First-principles data

TPSS run on fluorite-type SnO2 [Fm-3m] finished: V/N = 11 A^3/atom; vs measured: SnO2 (P42/mnm): volume = 11.91 Å³/atom (diffraction)
DFT (LDA) run on rock-salt CsF [Fm-3m], external pressure of 2 GPa finished: V/N = 24 A^3/atom; vs measured: CsF (Fm-3m) at ambient pressure: volume = 27.11 Å³/atom (diffraction)
GFN1-xTB (tight binding) run on alpha-Ti [P6_3/mmc], (0001)-plane biaxial strain: +3% finished: V/N = 19 A^3/atom; vs measured: unstrained Ti (P63/mmc): volume = 17.66 Å³/atom (diffraction)
PET-OMAD-S (machine-learned potential) run on trigonal Zn2SrP2 [P-3m1] finished: V/N = 20 A^3/atom
DFT (PBE) run on tetragonal WLiCsO4 [I-4] finished: V/N = 22 A^3/atom
EAM (force field) run on theta-Al2Cu [I4/mcm] finished: V/N = 16 A^3/atom; vs measured: volume = 14.96 Å³/atom (diffraction)
DFT (PBEsol) run on cubic GaLa3O [Pm-3m] finished: V/N = 24 A^3/atom
DFT (PBEsol) run on cubic AgY [Pm-3m] finished: V/N = 23 A^3/atom; vs measured: volume = 23.70 Å³/atom (diffraction)
hybrid DFT (HSE06) run on tetragonal Ir5Ta4Sb5 [I-4], spin-paired calculation finished: V/N = 21 A^3/atom
DFT (PBE) run on rock-salt ZrC finished: V/N = 13 A^3/atom; vs measured: volume = 12.98 Å³/atom (298 K, diffraction)
HSEsol run on Li5Ba2Sb3 [R3m] finished: V/N = 26 A^3/atom
PET-OMAD-S (machine-learned potential) run on tetragonal ordered Hf0.5Ti0.5H2 [P4/mmm] (remark: doubtful: it relaxed to a cell whose proportions differ from the given one's by over 8%) finished: V/N = 8 A^3/atom